With PBEsol, we obtain for In4AlP4As (space group I-4m2) a calculated smallest direct gap of 0.697 eV.
Calculations on chalcopyrite lithium gallium selenide (same cell size and shape as LiAlSe2) with WC yield a calculated smallest direct gap of 2.115 eV. Experiment gives unstrained LiGaSe2 (I-42d) a band gap of 3.4 eV (powder, optical band gap).
Calculations on Sr2PdH4 (space group I4/mmm) with PBEsol0 yield a calculated smallest direct gap of 2.578 eV.
Calculations on C4Cl4S3 (space group P-1) (at p = 1.5 GPa) with CAM-B3LYP yield a calculated smallest direct gap of 5.977 eV.
With LDA, we obtain for GaBN2 (space group P3m1) (under biaxial strain of +2% in the (0001) plane) a calculated smallest direct gap of 3.453 eV.
Calculations on InB3P2Sb2 (space group C2) with revPBE0 yield a calculated smallest direct gap of 1.224 eV.
With HSE06, we obtain for Na3As-type sodium antimonide a calculated smallest direct gap of 0.997 eV. Measurements on it find a band gap of 1.1 eV (hexagonal, Na3As type, n-type).
With r²SCAN, we obtain for chalcopyrite CuBS2 (under biaxial strain of +1% in the (110) plane) a calculated smallest direct gap of 2.003 eV. As measured, unstrained CuBS2 (I-42d) has a band gap of 3.61 eV (powder, UV-Vis diffuse reflectance).